Calculated properties

compound  symmetry  case  method  remark  result  expt.
Fe2W2ScLa  Pmna, No. 53  2 + 2 superlattice  PBEsol+DMFT  -  Sommerfeld parameter γ 22.524 mJ/(mol K²)  -
Ag2FeY8  C2/m, No. 12  -  DFT (r2SCAN)  -  convex hull distance ΔE_hull 70 meV atom⁻¹; cohesive energy 4.00 eV per atom; density of states at the Fermi level 0.69 per eV per atom; unrenormalised electronic heat capacity coefficient 17.8 mJ/(mol K²); crystallographic density Dx 5.39 g/cm3  -
Pd2IrZr  P4/mmm, No. 123  -  DFT (r2SCAN)  -  convex hull distance ΔE_hull 79 meV atom⁻¹; cohesive energy 6.01 eV per atom; density of states at the Fermi level 0.71 per eV per atom; unrenormalised electronic heat capacity coefficient 6.68 mJ/(mol K²); crystallographic density Dx 13.04 g/cm3; formation enthalpy with spin-orbit coupling -0.745 eV per atom  -
Sn6Au3Pd  P3m1, No. 156  -  PBEsol+DMFT  -  Sommerfeld parameter γ 8.47 mJ/(mol K²)  -
NiCr3S6O24  R3, No. 146  -  DFT (r2SCAN)  -  convex hull distance ΔE_hull 10 meV atom⁻¹; cohesive energy 4.58 eV per atom; density of states at the Fermi level 0.33 per eV per atom; unrenormalised electronic heat capacity coefficient 26.5 mJ/(mol K²); crystallographic density Dx 3.13 g/cm3  -
rock-salt strontium sulfide (SrS)  -  -  PET-OMAD-S (machine-learned potential)  -  αV/3 (300 K) 14.31 10⁻⁶/K; Grüneisen coefficient at a temperature of 300 K 1.498; Cp at room temperature 48.26 J/(mol K); entropy at 298.15 K 68.90 J/(mol K)  linear thermal expansion coefficient = 14 10⁻⁶/K (rock salt, 298 K), heat capacity = 11.64 cal/(mol K) (293 K), standard entropy = 68.2 J/(mol K) (298.15 K, evaluated compilation)
IrPuCsO6  C2/m, No. 12  -  r2SCAN+U  -  convex hull distance ΔE_hull 55 meV atom⁻¹; density of states at the Fermi level 0.12 per eV per atom; unrenormalised electronic heat capacity coefficient 2.52 mJ/(mol K²); crystallographic density Dx 7.27 g/cm3; DOS(EF) (with SOC) 0.13 per eV per atom  -
GaSc5Te4  I4/m, No. 87  -  DFT (r2SCAN)  -  convex hull distance ΔE_hull 38 meV atom⁻¹; cohesive energy 4.40 eV per atom; density of states at the Fermi level 0.45 per eV per atom; unrenormalised electronic heat capacity coefficient 10.6 mJ/(mol K²); crystallographic density Dx 5.39 g/cm3; formation enthalpy with spin-orbit coupling -1.187 eV per atom  -
Rh3GeBi2  Cmc2_1, No. 36  -  DFT (r2SCAN)  -  convex hull distance ΔE_hull 35 meV atom⁻¹; cohesive energy 4.44 eV per atom; density of states at the Fermi level 0.50 per eV per atom; unrenormalised electronic heat capacity coefficient 7.14 mJ/(mol K²); crystallographic density Dx 11.64 g/cm3; formation enthalpy with spin-orbit coupling -0.264 eV per atom  -
VUC2  Pnma, No. 62  -  DFT (r2SCAN)  -  convex hull distance ΔE_hull 0.0 meV atom⁻¹; cohesive energy 6.82 eV per atom; density of states at the Fermi level 0.79 per eV per atom; unrenormalised electronic heat capacity coefficient 7.48 mJ/(mol K²); crystallographic density Dx 10.93 g/cm3; formation enthalpy with spin-orbit coupling -0.528 eV per atom  -
CeLa2Cs2S6  C2/m, No. 12  -  r2SCAN+rVV10  -  vibrational contribution to the entropy at 50 K 67 J/(mol K); vibrational contribution to the entropy at 100 K 165 J/(mol K); vibrational contribution to the entropy at 200 K 317 J/(mol K); vibrational contribution to the entropy at 298 K 418 J/(mol K); vibrational contribution to the entropy at 600 K 604 J/(mol K); vibrational contribution to the entropy at 1000 K 742 J/(mol K)  -
AlAg2La3  P-3m1, No. 164  -  DFT (r2SCAN)  -  convex hull distance ΔE_hull 38 meV atom⁻¹; cohesive energy 3.82 eV per atom; density of states at the Fermi level 0.89 per eV per atom; unrenormalised electronic heat capacity coefficient 12.54 mJ/(mol K²); crystallographic density Dx 6.52 g/cm3  -
Ti13Fe2  P-1  -  DFT (r2SCAN)  -  convex hull distance ΔE_hull 113 meV atom⁻¹; cohesive energy 4.63 eV per atom; density of states at the Fermi level 0.97 per eV per atom; unrenormalised electronic heat capacity coefficient 34.4 mJ/(mol K²); crystallographic density Dx 4.98 g/cm3  -
RhFeTi2  P4/mmm, No. 123  -  DFT (r2SCAN)  -  convex hull distance ΔE_hull 0.0 meV atom⁻¹; cohesive energy 5.43 eV per atom; density of states at the Fermi level 0.58 per eV per atom; unrenormalised electronic heat capacity coefficient 5.44 mJ/(mol K²); crystallographic density Dx 7.55 g/cm3  -
NdSbO4  P21/c  -  DFT (r2SCAN)  -  Cv (T = 50 K) 18.0 J/(mol K); Cv (T = 100 K) 47.4 J/(mol K); Cv (T = 200 K) 90.6 J/(mol K); Cv (T = 298 K) 114.6 J/(mol K); Cv (T = 600 K) 138.6 J/(mol K); Cv (T = 1000 K) 145.2 J/(mol K)  -
Al4CoLu  Cmcm, No. 63  -  PBEsol+DMFT  -  Sommerfeld parameter γ 5.922 mJ/(mol K²)  -
La3Zn4In2  C2/m  -  DFT (r2SCAN)  -  convex hull distance ΔE_hull 37 meV atom⁻¹; cohesive energy 2.99 eV per atom; density of states at the Fermi level 0.54 per eV per atom; unrenormalised electronic heat capacity coefficient 11.52 mJ/(mol K²); crystallographic density Dx 6.71 g/cm3  -
L11 PdPt  -  -  DFT (r2SCAN)  -  frequency of the lowest Γ-point optical mode (negative values denote imaginary frequencies) 103.2 cm^-1; αV/3 (300 K) 10.20 10⁻⁶/K; basal-plane linear expansion coefficient α⊥ at room temperature 8.712 10⁻⁶/K; linear thermal expansion coefficient parallel to the c axis at room temperature 13.19 10⁻⁶/K; Grüneisen coefficient at a temperature of 300 K 2.563; Cp at room temperature 51.54 J/(mol K)  -
Nb2Ta4C5  C2/m, No. 12  -  DFT (r2SCAN)  -  convex hull distance ΔE_hull 5 meV atom⁻¹; cohesive energy 8.23 eV per atom; density of states at the Fermi level 0.33 per eV per atom; unrenormalised electronic heat capacity coefficient 8.5 mJ/(mol K²); crystallographic density Dx 12.15 g/cm3; formation enthalpy with spin-orbit coupling -0.703 eV per atom  -
FeCo2Ni2  R3m  -1.5% biaxial strain in the (0001) plane  PBEsol+DMFT  -  Sommerfeld parameter γ 64.80 mJ/(mol K²)  -
RhCu2Ba2O6  R-3m, No. 166  -  DFT (r2SCAN)  -  convex hull distance ΔE_hull 98 meV atom⁻¹; cohesive energy 4.70 eV per atom; density of states at the Fermi level 0.40 per eV per atom; unrenormalised electronic heat capacity coefficient 10.3 mJ/(mol K²); crystallographic density Dx 6.41 g/cm3  -
AlZnTi4N2  P-6m2, No. 187  -  PBEsol+DMFT  -  Sommerfeld parameter γ 8.856 mJ/(mol K²)  -
scandium chloride (ScCl3)  R-3, No. 148  -  r2SCAN+rVV10  -  Cv (T = 50 K) 27.2 J/(mol K); Cv (T = 100 K) 56.8 J/(mol K); Cv (T = 200 K) 83.2 J/(mol K); Cv (T = 298 K) 91.6 J/(mol K); Cv (T = 600 K) 97.6 J/(mol K); Cv (T = 1000 K) 98.8 J/(mol K)  heat capacity = 22.38 cal/(mol K) (298 K)
Zn3Ag2Pd  Cmmm, No. 65  -  DFT (r2SCAN)  -  convex hull distance ΔE_hull 36 meV atom⁻¹; cohesive energy 2.59 eV per atom; density of states at the Fermi level 0.27 per eV per atom; unrenormalised electronic heat capacity coefficient 3.78 mJ/(mol K²); crystallographic density Dx 9.58 g/cm3  -
Ti6Rh2N  P21/c  -  DFT (r2SCAN)  -  convex hull distance ΔE_hull 120 meV atom⁻¹; cohesive energy 5.67 eV per atom; density of states at the Fermi level 0.85 per eV per atom; unrenormalised electronic heat capacity coefficient 18.09 mJ/(mol K²); crystallographic density Dx 6.29 g/cm3  -
Y2Ni3IrGa4  P-4m2  -  DFT (r2SCAN)  -  convex hull distance ΔE_hull 19 meV atom⁻¹; cohesive energy 4.73 eV per atom; density of states at the Fermi level 0.60 per eV per atom; unrenormalised electronic heat capacity coefficient 14.0 mJ/(mol K²); crystallographic density Dx 8.37 g/cm3; formation enthalpy with spin-orbit coupling -0.664 eV per atom  -
PdIrHfMg  F-43m, No. 216  -  DFT (r2SCAN)  -  convex hull distance ΔE_hull 66 meV atom⁻¹; cohesive energy 5.64 eV per atom; density of states at the Fermi level 0.46 per eV per atom; unrenormalised electronic heat capacity coefficient 4.28 mJ/(mol K²); crystallographic density Dx 12.64 g/cm3; formation enthalpy with spin-orbit coupling -0.813 eV per atom  -
kesterite-type copper magnesium tin selenide (Cu2MgSnSe4)  -  -  DFT (r2SCAN)  -  vibrational contribution to the entropy at 50 K 44.8 J/(mol K); vibrational contribution to the entropy at 100 K 116.8 J/(mol K); vibrational contribution to the entropy at 200 K 227.2 J/(mol K); vibrational contribution to the entropy at 298 K 300.8 J/(mol K); vibrational contribution to the entropy at 600 K 436.8 J/(mol K); vibrational contribution to the entropy at 1000 K 537.6 J/(mol K)  -
Zr2NaAsTe2  R-3m, No. 166  -  r2SCAN+rVV10  -  convex hull distance ΔE_hull 0.0 meV atom⁻¹; cohesive energy 4.77 eV per atom; density of states at the Fermi level 0.30 per eV per atom; unrenormalised electronic heat capacity coefficient 4.26 mJ/(mol K²); crystallographic density Dx 5.95 g/cm3; formation enthalpy with spin-orbit coupling -1.236 eV per atom  -
Ni3Mn2  R-3m, No. 166  -  PBEsol+DMFT  -  Sommerfeld parameter γ 41.245 mJ/(mol K²)  -
amorphous Co82Hf18  -  -  DFT (r2SCAN)  a learned potential made the glass; some cells are partly ordered  vibrational entropy (300 K) 3.91 k_B per atom; ZPE 32.7 meV atom⁻¹  -
In3Ir2HfY2  Amm2, No. 38  -  DFT (r2SCAN)  -  convex hull distance ΔE_hull 98 meV atom⁻¹; cohesive energy 5.22 eV per atom; density of states at the Fermi level 0.47 per eV per atom; unrenormalised electronic heat capacity coefficient 8.80 mJ/(mol K²); crystallographic density Dx 10.31 g/cm3; formation enthalpy with spin-orbit coupling -0.710 eV per atom  -